{"formula": "ScHfIn2", "sg": "P4/mmm", "xc": "DFT (r2SCAN)", "mean interband ε2 from 800 to 2500 nm": 23}
{"formula": "Mn2Al3", "sg": "P4_132", "xc": "DFT (r2SCAN)", "mean Bader basin volume (Mn) [Å³]": 15.5, "mean Bader basin volume (Al) [Å³]": 13.0}
{"formula": "Sr2ScGaO5", "sg": "Ima2", "case": "substitutional lithium on the strontium site (LiSr)", "xc": "DD-RSH-CAM", "remark": "further charges may be stable", "transition level above valence band (0/-1) [eV]": 1.46, "transition level below conduction band (0/-1) [eV]": 4.54}
{"formula": "WMoS4", "sg": "Pc", "case": "isolated sheet, thickness of 2 layers", "xc": "HSEsol", "calculated band gap [eV]": 1.99, "lab value": "WMoS4 (alloy, P63/mmc): band gap = 2.2 eV (1 layer, 300 K, scanning tunnelling spectroscopy)"}
{"formula": "Ge50Te23Se27 glass", "xc": "r2SCAN+rVV10", "remark": "a learned potential made the glass", "density [g/cm³]": 5.181, "Young's modulus [GPa]": 32.277, "mean coordination": 3.027, "mean bond length [Å]": 2.595, "formation energy [eV/atom]": -0.031}
{"formula": "Rb3CeY2S6", "sg": "C2/m", "xc": "r2SCAN+rVV10 shifted to the HSE06 gap", "refractive index at long wavelengths": 1.99, "electronic permittivity": 3.96, "refractive index at 589 nm": 2.04, "birefringence at long wavelengths": 0.072, "birefringence at 589 nm": 0.083, "Abbe number": 27}
{"formula": "Ba2Ni2Ga", "sg": "C2/c", "xc": "DFT (r2SCAN)", "states at the Fermi level [per eV per atom]": 0.48}
{"formula": "Ti6Al2N", "sg": "P-3m1", "xc": "DFT (r2SCAN)", "bulk modulus [GPa]": 136}
{"formula": "InPTe4", "sg": "P-42c", "xc": "r2SCAN+rVV10", "energy above hull [meV/atom]": 132, "cohesive energy [eV/atom]": 2.75, "density [g/cm³]": 4.90, "formation energy with spin-orbit coupling [eV/atom]": -0.048}
{"formula": "Sc6Zr2O", "sg": "C2/m", "xc": "DFT (r2SCAN)", "surface energy of the lowest termination of the easiest face [J/m²]": 1.20, "work function of the lowest termination of the easiest face [eV]": 3.44}
{"formula": "K2VCl6", "sg": "Immm", "xc": "r2SCAN with spin–orbit coupling", "orbital moments (spins along a, V) [μB]": -0.006, "orbital moments (spins along c, V) [μB]": -0.031}
{"formula": "NaTcO(PO4)", "sg": "C2/c", "xc": "r2SCAN shifted to the HSE06 gap", "refractive index at long wavelengths": 2.11, "electronic permittivity": 4.46, "refractive index at 589 nm": 2.29, "birefringence at long wavelengths": 0.681, "birefringence at 589 nm": 0.979, "onset of direct absorption at 1 per μm [eV]": 2.62}
{"formula": "Bi3NbO7(110) slab", "sg": "C222_1", "case": "outermost layer a half layer of O, subsurface Bi, Bi, a half layer of O and O, from the bulk band edges", "xc": "hybrid DFT (HSE06)", "surface ionization energy [eV]": 5.53}
{"formula": "Ba2CaFeO6", "sg": "Fm-3m", "xc": "r2SCAN+U", "mean on site force constant (Ba) [N/m]": 74, "mean on site force constant (Ca) [N/m]": 151, "mean on site force constant (Fe) [N/m]": 310, "mean on site force constant (O) [N/m]": 139}
{"formula": "NaLi3Th2Se6", "sg": "C2/m", "xc": "DFT (r2SCAN)", "field gradient Vzz (Na) [×10²¹ V/m²]": 0.21, "field gradient's asymmetry (Na)": 0.11, "quadrupole coupling size (Na) [MHz]": 0.533, "highest NQR line (Na) [MHz]": 0.267, "field gradient Vzz (Th) [×10²¹ V/m²]": 9.63, "field gradient's asymmetry (Th)": 0.44}
{"formula": "Sr2Cu2ZrSe5(20-1) slab", "sg": "C2/m", "case": "outermost layer a half layer of ZrSe2, subsurface Cu, from the bulk band edges", "xc": "hybrid DFT (HSE06)", "surface ionization energy [eV]": 5.80}
{"formula": "CaGaAlSe4", "sg": "P4/nbm", "case": "at 300 K", "xc": "r2SCAN+rVV10", "frequency below which heat is carried in 100 nm grains (50%) [cm-1]": 60, "frequency below which heat is carried in 100 nm grains (90%) [cm-1]": 192}
{"formula": "SrNi2Al3", "sg": "P6/mmm", "xc": "SevenNet-l3i5 (machine-learned potential)", "lowest optical phonon at the zone centre (negative if imaginary) [cm⁻¹]": 108.7}
{"formula": "hexagonal La2O3", "sg": "P-3m1", "case": "N on O's site next to N on O's site", "xc": "hybrid DFT (HSE06)", "remark": "the host may rearrange around N_O–N_O(+8); N_O–N_O(+8) may not be converged; a level of N_O–N_O may be missing", "net spin moment (charge +8) [μB]": 0}
{"formula": "Sc3Rh2Si3", "sg": "Cmcm", "xc": "DFT (r2SCAN)", "plasma frequency [eV]": 2.32, "rms Fermi velocity [×10⁵ m/s]": 2.74, "resistivity times mean free path [×10⁻¹⁶ Ω m²]": 26.7, "lowest plasma frequency [eV]": 1.77, "highest plasma frequency [eV]": 2.89, "resistivity times mean free path along best axis [×10⁻¹⁶ Ω m²]": 17.8}
{"formula": "NaBrCl2", "sg": "P6_3/mmc", "xc": "PBEsol+D4", "static dielectric constant": 7.5}
{"formula": "NiRh4Zn5", "sg": "P4/mmm", "xc": "DFT (r2SCAN)", "electron phonon coupling lambda": 0.16, "three lowest branches share of lambda [%]": 29, "superconducting temperature [K]": 0.00, "superconducting temperature anisotropic [K]": 0.00, "Sommerfeld coefficient with phonon enhancement [mJ/(K² mol of formula units)]": 11, "states of both spins at Fermi level [per eV per atom]": 0.41}
{"formula": "GaAlN2", "sg": "Pmc2_1", "case": "substitutional silicon on the aluminum site (SiAl), at the defect's most favorable μ limit", "xc": "r2SCAN with HSE06 band edges", "formation energy with Fermi level at valence band top (charge +1) [eV]": -2.56, "formation energy with Fermi level at valence band top (charge 0) [eV]": 1.77}
{"formula": "C12H10O2PbS2", "sg": "P2_1/c", "xc": "r2SCAN+rVV10", "elastic constant (C46) [GPa]": 0.0}
{"formula": "Si67N33 glass (at.%, mass density 2.327 g cm⁻³)", "xc": "r2SCAN+rVV10", "remark": "a learned potential made the glass; this method failed its lab check; its conductivities tend to be low", "Allen-Feldman thermal conductivity (600 K) [W/(m K)]": 0.930}
{"formula": "LiUCl6", "sg": "C2", "xc": "r2SCAN+rVV10", "electron density of states mass [m_e]": 6.0, "effective density of conduction states at 300 K [per cm³]": 3.6e+20, "distance to the next conduction band of its spin [eV]": 0.03, "distance to the conduction bottom of the other spin [eV]": 0.29, "hole density of states mass [m_e]": 28, "effective density of valence states at 300 K [per cm³]": 3.6e+21}
{"formula": "Pd4InGa3", "sg": "R3", "xc": "DFT (r2SCAN)", "field gradient Vzz (In) [×10²¹ V/m²]": -8.82, "field gradient's asymmetry (In)": 0.00, "quadrupole coupling size (In) [MHz]": 165, "highest NQR line (In) [MHz]": 27.4, "field gradient Vzz (Ga) [×10²¹ V/m²]": -6.40, "field gradient's asymmetry (Ga)": 0.16}
{"formula": "SnTaO3", "sg": "C2", "case": "electrons as charge carriers", "xc": "HSE06 with spin–orbit coupling", "Seebeck coefficient at 300 K (doping 1e+18 per cm³) [μV/K]": -114, "Seebeck coefficient at 300 K (doping 1e+19 per cm³) [μV/K]": -150, "Seebeck coefficient at 300 K (doping 1e+20 per cm³) [μV/K]": -31}
{"formula": "Mg2P2Se6(001) slab", "sg": "C2/m", "case": "outermost layer 3 Se, subsurface P, from the bulk band edges", "xc": "r2SCAN+rVV10", "surface electron affinity [eV]": 3.91}
{"formula": "Sr3Lu2O5Te", "sg": "P4/mmm", "xc": "DFT (PBEsol)", "formation energy [eV/atom]": -2.94}
{"formula": "La(CN2)F", "sg": "Cmcm", "case": "electrons", "xc": "r2SCAN with spin–orbit coupling", "Seebeck coefficient at 600 K (doping 1e+18 per cm³) [μV/K]": -580, "Seebeck coefficient at 600 K (doping 1e+19 per cm³) [μV/K]": -382, "Seebeck coefficient at 600 K (doping 1e+20 per cm³) [μV/K]": -195, "Seebeck coefficient at 600 K (doping 1e+21 per cm³) [μV/K]": -61}
{"formula": "Mg2Pd6P", "sg": "Immm", "xc": "DFT (r2SCAN)", "volume [Å³/atom]": 16.0}